| Crystal | Symmetry | Functional | B0 [GPa] | lab value |
|---|---|---|---|---|
| C14 Laves phase TiFe2 | P63/mmc | r2SCAN | 146 | bulk modulus 193 GPa (powder, energy-dispersive XRD in diamond anvil cell) |
| YAg3Al2 | Cmmm, No. 65 | r2SCAN | 99 | - |